DFT results

Q: What does r2SCAN+U give for trigonal Li₂NiFe₃F₁₂ (space group P321, No. 150)?
A: The ρ_calc is 3.93 g/cm^3 and the energy relative to competing phases is 10 meV/atom.

Q: What does DFT (r2SCAN) give for rhombohedral CaAl₂O₃(TeO₃) (space group R3, No. 146)?
A: The cell volume per atom is 10.6 Å³ per atom.

Q: What does DFT (r2SCAN) give for Na2Ti2O5 (space group C2/m)?
A: The computed band gap Eg is 3.62 eV.

Task: estimate the hybrid DFT (HSE06) result for Cs₂NaCeF₆ elpasolite.
Answer: formation enthalpy -3.42 eV per atom

Q: What does hybrid DFT (HSE06) give for orthorhombic Rb₂PtICl₃ (space group Amm2, No. 38)?
A: The computed smallest direct band-gap energy Eg,dir is 2.65 eV.

Q: What does hybrid DFT (HSE06) give for spinel BeP₂N₄?
A: The computed smallest direct band-gap energy Eg,dir is 5.20 eV.

Task: estimate the DFT (PBEsol) result for rhombohedral LaAlO₃ (at p = 1.5 GPa).
Answer: softest optical mode frequency at q = 0 (negative if unstable) 28.43 cm^-1, orientation-averaged phonon thermal conductivity at room temperature 8.257 W/(m K), κL perpendicular to c at room temperature 7.559 W/(m K), κL along the c axis at room temperature 9.653 W/(m K) and direction-averaged lattice contribution to the thermal conductivity at room temperature with every element isotopically pure 8.265 W/(m K)
As measured, LaAlO3 (R-3c) at ambient pressure has a thermal conductivity of 11.5 W/(m K) (295 K, dc heated bar) and a thermal conductivity of 0.32 W/(cm K) (single crystal, substrate at superconducting YBCO bolometer operating temperature).

Q: What does DFT (r2SCAN) give for rhombohedral Ca₂ZnAl₃ (space group R-3m, No. 166)?
A: The cell volume per atom is 20.7 Å³ per atom.